DFT results

| crystal | symmetry | case | experiment | method | bulk modulus B [GPa] |
|---|---|---|---|---|---|
| TaNb | Pm-3m, No. 221 | - | - | PBEsol | 195 |
| TaW<sub>2</sub> | I4/mmm, No. 139 | - | - | PET-OMAD-S (machine-learned potential) | 251 |
| B<sub>2</sub>NP | P3m1, No. 156 | - | - | PET-OMat-S (machine-learned potential) | 209 |
| cubic InP | F-43m, No. 216 | - | bulk modulus 72.7 GPa | PBEsol | 67 |
| Si-I | - | pressure: 4 GPa | Si (diamond, Fd-3m) at ambient pressure: bulk modulus 97.7 GPa (0 K) | PET-OMAD-S (machine-learned potential) | 104 |
| face-centered cubic Ir | - | - | bulk modulus 341 GPa (fcc, 300 K, neon pressure medium, to 70 GPa, XRD compression) | PBE | 351 |
| Fe<sub>3</sub>Ni<sub>5</sub>Si<sub>6</sub>B<sub>2</sub> | P1, No. 1 | - | - | r²SCAN | 232 |
| TiRuAgGa | I-4m2, No. 119 | in the TiRuAgAl lattice | - | PET-MAD-S 1.6 (machine-learned potential) | 160 |
| full-Heusler TiNi<sub>2</sub>Sn | - | pressure: 6 GPa | - | PET-OMAD-S (machine-learned potential) | 187 |
| NbRu<sub>3</sub>Al<sub>2</sub> | P-3m1, No. 164 | - | - | PET-OMAD-S (machine-learned potential) | 218 |
| antiperovskite Sc<sub>3</sub>AlC | - | - | - | PET-OMAD-S (machine-learned potential) | 97 |
| rhombohedral GeTe | - | pressure: 1.5 GPa | GeTe (R3m) at ambient pressure: bulk modulus 49.9 GPa | PBEsol | 53 |
| TiSiC2 | P-4m2 | - | - | PBEsol | 193 |
| zincblende SiGe | - | - | - | rev-vdW-DF2 | 73 |
| In4Ga2P3As3 | Cm | - | - | PET-OMat-S (machine-learned potential) | 56 |
| MnSn(BO<sub>3</sub>)<sub>2</sub> | R-3, No. 148 | - | - | r²SCAN | 155 |
| naquite (FeSi) | - | pressure: 4 GPa | FeSi (P213) at ambient pressure: bulk modulus 178 GPa (X-ray diffraction in a diamond anvil cell) | PBEsol | 259 |
| body-centered cubic Nb | - | pressure: 6 GPa | Nb (Im-3m) at ambient pressure: bulk modulus 170.2 GPa (298 K, isothermal) | PET-OMAD-S (machine-learned potential) | 168 |
| B2 KCl | Pm-3m | - | bulk modulus 28.7 GPa (8-coordinate, high-pressure phase) | PBEsol | 22 |
| D022 HfGa3 | I4/mmm | - | - | PBE | 101 |
| Pb<sub>2</sub>ZrTiO<sub>6</sub> | P4mm, No. 99 | - | PbZr0.5Ti0.5O3 (alloy): bulk modulus 76 GPa (ceramic, sample possibly porous) | PBEsol | 113 |
| YNiIr<sub>2</sub>Si<sub>2</sub> | Imma, No. 74 | - | - | r²SCAN | 200 |
| Pt<sub>3</sub>In | Pm-3m, No. 221 | in the Ag<sub>3</sub>In lattice | - | PET-OMAD-S (machine-learned potential) | 115 |
| NiCu<sub>2</sub> | Immm, No. 71 | - | - | PBEsol | 187 |
| 2H-SnS<sub>2</sub> | - | (0001) in-plane biaxial strain of -0.8% | unstrained SnS2 (P-3m1): bulk modulus 27.9 GPa | PBE+D3(BJ) | 38 |
| NbNi<sub>6</sub>Sb | Pmm2, No. 25 | - | - | r²SCAN | 209 |
| ZrW2 | Fd-3m | - | - | PBEsol | 228 |
| KRu<sub>2</sub>As<sub>2</sub> | I4/mmm, No. 139 | - | - | r2SCAN+rVV10 | 50 |
| YbIn<sub>2</sub>Se<sub>4</sub> | Cccm, No. 66 | - | - | r2SCAN+rVV10 | 40 |
| Hf<sub>2</sub>TiZrN<sub>4</sub> | I-4m2, No. 119 | - | - | PET-MAD-S 1.6 (machine-learned potential) | 226 |
| NbRuRhCu | P4mm, No. 99 | - | - | PBEsol | 245 |
| AuAgCd<sub>2</sub> | Fm-3m, No. 225 | - | - | PBEsol | 108 |